Values from experiment

compound & method & volume of the unit cell [Å³] \\
\hline
ErAgGe (P-62m, Z = 3, single crystal, single-crystal X-ray diffraction) & experiment & 180.1 \\
RbCu4S3 (KCu4S3 type, P4/mmm, 8 atoms per cell, single crystal, X-ray diffraction) & experiment & 145.5 \\
NaBO2 (R-3c, hexagonal axes, Z = 18, diffraction) & experiment & 798 \\
B (tetragonal (tP50), P42/nnm, 50 atoms per cell, approximate value) & experiment & 387.4 \\
KTaO3 (Pm-3m, Z = 1, single crystal) & experiment & 63.47 \\
CaC4O10N2H10 (C2/c, Z = 4, 293 K, diffraction) & experiment & 1058 \\
NdMgPt (P-62m, 9 atoms per cell, diffraction) & experiment & 199.8 \\
YWB4 (Pbam, Z = 4, single crystal, single-crystal X-ray diffraction) & experiment & 253.4 \\
Nb3FeS6 (P6322, Z = 2, diffraction) & experiment & 350.7 \\
Mg2Cu3Si (P63/mmc, Z = 2, X-ray diffraction) & experiment & 170.5 \\
H5C6N2OF (P21/c, Z = 4, 293 K, diffraction) & experiment & 631.6 \\
Na2CO3 (α, P63/mmc, Z = 2, 838 K, X-ray diffraction) & experiment & 155.1 \\
InLa (CsCl type, Pm-3m, Z = 1, 298 K) & experiment & 63.28 \\
V3Si (Pm-3n, 8 atoms per cell, diffraction) & experiment & 106 \\
LiUF6 (rhombohedral, LiSbF6 type, R-3, hexagonal axes, Z = 3, X-ray powder diffraction) & experiment & 342.8 \\
CoAl2O4 (spinel, Fd-3m, 56 atoms per cell, polycrystal) & experiment & 532 \\
BaB2O4 (R3c, hexagonal axes, 126 atoms per cell, 298 K, diffraction) & experiment & 1728 \\
CaNi5 (D2d, P6/mmm, Z = 1) & experiment & 83.61 \\
VH4O2F3 (P21/c, Z = 4, 100 K, diffraction) & experiment & 380.2 \\
Ag2INO3 (P212121, 56 atoms per cell, diffraction) & experiment & 990.6 \\
ScNiSb (F-43m, Z = 4, X-ray diffraction) & experiment & 223.6 \\
BePd (cubic, Pm-3m, Z = 1) & experiment & 22.4 \\
NaOsO3 (Pnma, 20 atoms per cell, powder, X-ray diffraction at ambient conditions) & experiment & 217.2 \\
CeCu2Si2 (I4/mmm, Z = 2, 198 K, diffraction) & experiment & 165.9 \\
Th (fcc, Fm-3m, 4 atoms per cell, 298 K) & experiment & 131.1 \\
SiO2 (Cc, Z = 8, diffraction) & experiment & 351.7 \\
Nb3B2 (tetragonal, P4/mbm, Z = 2) & experiment & 125.5 \\
NbSbF10 (P-1, Z = 2, diffraction) & experiment & 376.6 \\
YbNi4Au (MgSnCu4 type, F-43m, 24 atoms per cell, X-ray diffraction) & experiment & 336 \\
Ca3Zn3Te2O12 (cubic, Ia-3d, Z = 8) & experiment & 1991 \\
NiAs2 (Pa-3, Z = 4, diffraction) & experiment & 192.1 \\
MnS (B4, P63mc, Z = 2) & experiment & 88.6 \\